Calculated properties

With N12-SX, we obtain for pyroxene-type GaBiO$_3$ a computed VBM–CBM gap of 3.4 eV.
Calculations on PdBaO$_3$ (No. 185) with HSE06 yield a computed VBM–CBM gap of 3.3 eV.
With PBEsol, we obtain for Lu$_2$CsBr$_7$ (No. 65) a computed VBM–CBM gap of 3.0 eV.
With r2SCAN, we obtain for PbZn$_2$B$_2$O$_6$ (No. 56) a computed VBM–CBM gap of 3.9 eV.
Experimentally, In4Te3 (Pnnm) has a band gap of 0.48 eV. With G0W0 from r2SCAN, plus r2SCAN's shift by spin-orbit coupling, we obtain for In$_4$Te$_3$ (No. 58) (after r2SCAN+rVV10 structural relaxation) a computed VBM–CBM gap of 0.6 eV.
Calculations on ordered Cs$_{0.25}$K$_{0.75}$H (No. 139) (external pressure of 1.5 GPa) with LDA yield a computed VBM–CBM gap of 2.1 eV.
Calculations on Y$_6$P$_5$F (No. 12) with HSE06 yield a computed VBM–CBM gap of 0.0 eV.
With r2SCAN0, we obtain for ordered Ba$_{0.5}$Sr$_{0.5}$CdSbBr (No. 10) a computed VBM–CBM gap of 1.7 eV.